Calculated properties

Within r2SCAN meta-GGA, monoclinic TiV₅C₆ [#12] is found to have a Ti 3d contribution to N(E_F) in states per eV per Ti atom of 0.40, a V 3d contribution to N(E_F) in states per eV per V atom of 0.95 and a C 2p contribution to N(E_F) in states per eV per C atom of 0.14. hexagonal NaAmO₂(CO₃) [#194] was studied in HSE06 hybrid DFT, where its theoretical energy gap equals 2.23 eV. Within r2SCAN meta-GGA, TiNi3-type ThPd3 [P63/mmc] is found to have a DOS(E_F) of 0.22 per eV per atom. triclinic CsLiPb₂Cl₆ [#1] was studied in r2SCAN+rVV10, where its energy above the convex hull equals 88 meV/atom, its atomization energy per atom equals 3.35 eV atom⁻¹, its theoretical density equals 4.16 g/cc and its SOC-corrected formation energy equals -1.644 eV atom⁻¹. CsKMoSe4 [P21/m] was studied in r2SCAN+rVV10, where its magnitude of C_Q(K) equals 1.74 MHz, its highest NQR transition frequency for K equals 0.932 MHz, its electric field gradient (EFG) V_zz at molybdenum nuclei equals 1.15 ×10²¹ V/m², its η_Q(Mo) equals 0.85, its magnitude of C_Q(Mo) equals 0.612 MHz and its highest NQR transition frequency for Mo equals 0.166 MHz. Within r2SCAN meta-GGA, orthorhombic PbO (lead monoxide) [#44] is found to have a volume of 20.0 Å^3/atom. In the lab, PbO (P4/nmm) shows a volume of 19.64 Å³/atom (2 K, diffraction). a NiSi₂(110)/Ba₂HfS₄(001) junction was studied in r2SCAN+rVV10, where its shortest interfacial contact distance equals 2.37 Å and its dipole-induced potential shift at the interface equals 1.62 eV. Within r2SCAN+rVV10, monoclinic K₂CeYSe₄ [#10] is found to have a total magnetic moment per atom of 0.12 μB per atom. Within DFT (PBEsol), SrTa2Sb2O9 [Fmm2] is found to have a theoretical density of 7.19 g/cc and an energy relative to competing phases of 28 meV/atom. Within r2SCAN meta-GGA, tetragonal Sc₂ZrCu [#123] is found to have a resistivity–mean free path product along the worst axis of 17.7 ×10⁻¹⁶ Ω m². Within r2SCAN meta-GGA, SrIrGa5 [P4/mmm] is found to have a per-atom electron population of the occupied Ir(5d) states of 8.1, an iridium 5d band centre (filled states only, Fermi level at zero) of -3.10 eV, a per-atom electron population of the occupied Ga(4s) states of 1.2, a gallium 4s band centre (filled states only, Fermi level at zero) of -6.04 eV, a per-atom electron population of the occupied Ga(4p) states of 2.0 and a gallium 4p band centre (filled states only, Fermi level at zero) of -3.10 eV. Sm5Ru2O12 [C2/m] was studied in r2SCAN shifted to the HSE06 gap (remark: 4f levels left out), where its theoretical onset–gap separation (E_onset − E_gap) equals 0.07 eV, its direct absorption onset at α = 10 μm⁻¹ equals 2.23 eV, its 589 nm absorption coefficient due to k-conserving transitions equals 0.00 per μm and its limiting efficiency of a 0.5-micrometre-thick solar cell based on the direct absorption spectrum equals 17.7 %.